DFT results

HSE06 gives tetragonal Tl2HgSiSe4 in I-42m (biaxially strained by +3% in the (100) plane) (remark: without LO-TO splitting) a highest-frequency Γ mode without LO–TO splitting of 406 1/cm.
PBEsol gives tetragonal MgHfPd2 in P4/mmm (remark: without LO-TO splitting) a highest-frequency Γ mode without LO–TO splitting of 265 1/cm.
HSE06 predicts that Cd4HgSeTe4 in I-4m2 (remark: without LO-TO splitting) has a highest-frequency Γ mode without LO–TO splitting of 169 1/cm.
r2SCAN gives tetragonal HfSnO4 in I-4m2 (remark: without LO-TO splitting) a highest-frequency Γ mode without LO–TO splitting of 721 1/cm.
r2SCAN gives tetragonal FeBi2 in I4/mcm (remark: without LO-TO splitting) a highest-frequency Γ mode without LO–TO splitting of 117 1/cm.
MACE-MPA-0+D3(BJ) (machine-learned potential) predicts that MgSnSb2O8 in C2/m (remark: without LO-TO splitting) has a highest-frequency Γ mode without LO–TO splitting of 783 1/cm.
PBEsol predicts that orthorhombic Sr2Mg3O5 in Immm (+0.8% strain applied along the [001] axis) (remark: without LO-TO splitting) has a highest-frequency Γ mode without LO–TO splitting of 577 1/cm.
Measurements on SiP2 (Pa-3) find a highest zone-centre phonon of 485 cm⁻¹ (Raman scattering). r2SCAN+rVV10 gives GeAs2-type SiP2 (remark: without LO-TO splitting) a highest-frequency Γ mode without LO–TO splitting of 540 1/cm.
PET-OMat-S (machine-learned potential) gives Fe3MnCo2 in Cmmm (remark: without LO-TO splitting) a highest-frequency Γ mode without LO–TO splitting of 247 1/cm.
PBEsol gives β-PdCu (P = 16 GPa) (remark: without LO-TO splitting) a highest-frequency Γ mode without LO–TO splitting of 259 1/cm.
r2SCAN gives monoclinic BaTi2F10 in C2/c (remark: without LO-TO splitting) a highest-frequency Γ mode without LO–TO splitting of 683 1/cm.
PBEsol+U predicts that rhombohedral Sc2CrVO6 in R3 (remark: without LO-TO splitting) has a highest-frequency Γ mode without LO–TO splitting of 647 1/cm.
MACE-MPA-0 (machine-learned potential) gives rhombohedral Si4SO7 in R3 (remark: without LO-TO splitting) a highest-frequency Γ mode without LO–TO splitting of 858 1/cm.
r2SCAN+rVV10 predicts that GeSb4Se7 in P-3m1 (remark: has imaginary modes; without LO-TO splitting) has a highest-frequency Γ mode without LO–TO splitting of 212 1/cm.
PET-MAD-S 1.6+D3(BJ) (machine-learned potential) predicts that monoclinic LaSc2F3At6 in Cm (lattice parameters set to LaY2F3At6 values) (remark: doubtful: a control may not isolate what it is meant to, or may not be quite as described; without LO-TO splitting) has a highest-frequency Γ mode without LO–TO splitting of 387 1/cm.
SevenNet-0 (machine-learned potential) predicts that trigonal LiSrCuF6 in P312 (+2.25% strain applied along the [1-100] axis) (remark: without LO-TO splitting) has a highest-frequency Γ mode without LO–TO splitting of 436 1/cm.
As measured, AuCN (P6mm) has a highest zone-centre phonon of 2236 cm⁻¹ (powder, infrared spectroscopy). r2SCAN+rVV10 gives hexagonal AuCN in P6mm (remark: without LO-TO splitting) a highest-frequency Γ mode without LO–TO splitting of 2273 1/cm.
r2SCAN predicts that cubic Na4Ga3Si3O12Cl in P-43n (remark: without LO-TO splitting) has a highest-frequency Γ mode without LO–TO splitting of 1051 1/cm.
PET-MAD-S 1.6 (machine-learned potential) predicts that PbGe4C in P3m1 (on the lattice of SnGe4C) (remark: without LO-TO splitting) has a highest-frequency Γ mode without LO–TO splitting of 620 1/cm.
PBEsol gives rhombohedral Li4AgCl5 in R3m (lattice parameters set to Li4AgBr5 values) (remark: without LO-TO splitting) a highest-frequency Γ mode without LO–TO splitting of 341 1/cm.
r2SCAN gives AgVF6 in P42/mcm (remark: has imaginary modes; without LO-TO splitting) a highest-frequency Γ mode without LO–TO splitting of 718 1/cm.
r2SCAN predicts that rhombohedral Zr2GaN in R-3m (remark: without LO-TO splitting) has a highest-frequency Γ mode without LO–TO splitting of 503 1/cm.
HSE06 gives L12 TaRh3 in Pm-3m (+2.4% uniaxial strain along [001], other dimensions held) (remark: without LO-TO splitting) a highest-frequency Γ mode without LO–TO splitting of 233 1/cm.
PET-OMAD-S (machine-learned potential) gives InAlTe2 in I4/mcm (remark: without LO-TO splitting) a highest-frequency Γ mode without LO–TO splitting of 325 1/cm.
r2SCAN gives triclinic Pb4Zr3TiO12 in P1 (remark: without LO-TO splitting) a highest-frequency Γ mode without LO–TO splitting of 800 1/cm.
r2SCAN predicts that Y2Cu2O5 in Pna21 (remark: without LO-TO splitting) has a highest-frequency Γ mode without LO–TO splitting of 628 1/cm.
r2SCAN predicts that Hf4InGa in C2/m (on the lattice of Ti4InGa) (remark: doubtful: it relaxed to a cell whose proportions differ from the given one's by over 8%; without LO-TO splitting) has a highest-frequency Γ mode without LO–TO splitting of 253 1/cm.
r2SCAN+U predicts that tetragonal Zn2VO(PO4)2 in I4cm (remark: without LO-TO splitting) has a highest-frequency Γ mode without LO–TO splitting of 1244 1/cm.
PET-OMat-S (machine-learned potential) gives trigonal Zn4STe3 in P3m1 (remark: without LO-TO splitting) a highest-frequency Γ mode without LO–TO splitting of 284 1/cm.
PBEsol gives SrCa2Sb2 in P-3m1 (remark: without LO-TO splitting) a highest-frequency Γ mode without LO–TO splitting of 191 1/cm.
r2SCAN+rVV10 gives Mg2HgTe3 in Cc (remark: without LO-TO splitting) a highest-frequency Γ mode without LO–TO splitting of 268 1/cm.
PET-OMat-S (machine-learned potential) predicts that tetragonal TiCo4Al3 in P4/mmm (remark: without LO-TO splitting) has a highest-frequency Γ mode without LO–TO splitting of 390 1/cm.